Q: What does r²SCAN+U give for NiTa2O6 (nickel tantalate) (P42/mnm)?
A: The percentage change in lattice constant a for a volume change of 1% is 0.39 and the percentage lattice strain Δc/c at 1% volume dilatation is 0.22.

Task: estimate the r²SCAN result for Ba2H3I (P-3m1).
Answer: bulk modulus B0 29 GPa

Task: estimate the HSE result for rhombohedral zinc chloroborate boracite.
Answer: ε∞ 3.00, refractive index n 1.73, Δn 0.039, reflectance in the transparent region below the gap 0.072 and electronic polarizability 21.1 Å³ per formula unit

Q: What does r²SCAN give for CrMn2Ru (P4/mmm)?
A: The unscreened Drude ħω_p is 3.93 eV, the smallest eigenvalue of the unscreened plasma frequency tensor is 3.74 eV, the solar absorptance of an opaque sample is 45 %, the luminous transmittance of a 10 nm thick film is 22 %, the spectral width of the indefinite-permittivity range is 0.00 eV and the mean ε2 over 800–2500 nm (interband only, no Drude term) is 32.

Task: estimate the r²SCAN+SOC result for CoHfIrSc (F-43m) ((110) plane strained biaxially by -2%).
Answer: DOS near EF (about ±0.2 eV) 0.296 states/eV per atom, largest atomic spin magnetic moment 1.411 μB and magnitude of the largest atomic orbital magnetic moment 0.043 μB

Task: estimate the r²SCAN + SOC result for B3Be2O7Rb (Pmn21).
Answer: valence-band spin splitting 1 meV and spin-splitting energy ΔE (CB) 0.00 meV

Task: estimate the optB86b-vdW result for CoPS3 (cobalt thiophosphate) (C2/m).
Answer: unit-cell edge length a 5.807 Å, lattice constant b 10.018 Å, lattice parameter c 6.280 Å and β 107.63 degrees
Experiment gives it a = 5.897, b = 10.216, c = 6.664 Å (monoclinic layered, single crystal, 250 K, single-crystal neutron diffraction, on the paper's own axes).

Task: estimate the PET-OMat-S (machine-learned potential) result for Ag2Au4InMg4Pb (P2/m).
Answer: bulk modulus B0 64 GPa

Task: estimate the r²SCAN result for SSb2Te2 (Cm) (remark: doubtful: it includes the strain energy of another functional's geometry).
Answer: formation energy per atom -0.12 eV atom⁻¹

Task: estimate the r²SCAN result for ordered Hf0.875Zr0.125O2 (P-1).
Answer: stiffness coefficient c24 24.2 GPa, stiffness coefficient c25 -0.9 GPa, stiffness coefficient c26 22.6 GPa, stiffness coefficient c34 2.5 GPa, stiffness coefficient c35 -4.9 GPa and stiffness coefficient c36 34.8 GPa

Q: What does r²SCAN+U give for FeMn3Nb8O24 (P2)?
A: The mh* along a is 34 mₑ.

Task: estimate the r²SCAN+rVV10 result for amorphous Si49Al26Ba25 oxide (remark: a learned potential made the glass).
Answer: high-frequency relative permittivity (ε∞) 2.61 and relative permittivity εr (static) 8.10